First-principles data

When Mg₅Hg₃S₇Se (P3m1, No. 156) (+1% biaxial strain in the (0001) plane) is calculated with PBEsol, the atomic volume is 24.3 Å³/atom.

As measured, Ca2Pb (Pnma) has a band gap of 0.46 eV (temperature dependence of resistivity). When Ca2Pb (Pnma) is calculated with HSE06, the theoretical bandgap energy is 0.36 eV.

When Ga₅AgSr₂ (Cmcm, No. 63) is calculated with r2SCAN, the worst-axis ρ_0λ is 50.8 ×10⁻¹⁶ Ω m².

We ran HSE06 on Ag2CuAsS4 (I-4) and found that its theoretical bandgap energy is 1.35 eV.

When ordered ZnGa₀.₅Al₀.₅ (C2/m, No. 12) is calculated with LDA, the frequency of the lowest Γ-point optical mode (negative values denote imaginary frequencies) is 61.57 cm⁻¹.

We ran r2SCAN+rVV10 on amorphous IGTO (In:Ga:Sn = 38:35:27) (remark: a learned potential made the glass) and found that its average Born dynamical charge of gallium is 2.99 e, its average Born dynamical charge of indium is 3.31 e, its average Born dynamical charge of oxygen is -2.08 e and its average Born dynamical charge of tin is 4.02 e.

We ran r2SCAN+rVV10 on InLa₄Te₂Se (P2/m, No. 10) and found that its d_NN(La–Se) is 3.12 Å, its d_NN(La–In) is 3.16 Å and its d_NN(La–Te) is 3.23 Å.

When Pt₂NaS₃ (R-3m, No. 166) is calculated with PBEsol, the frequency of the lowest Γ-point optical mode (negative values denote imaginary frequencies) is 64.28 cm⁻¹.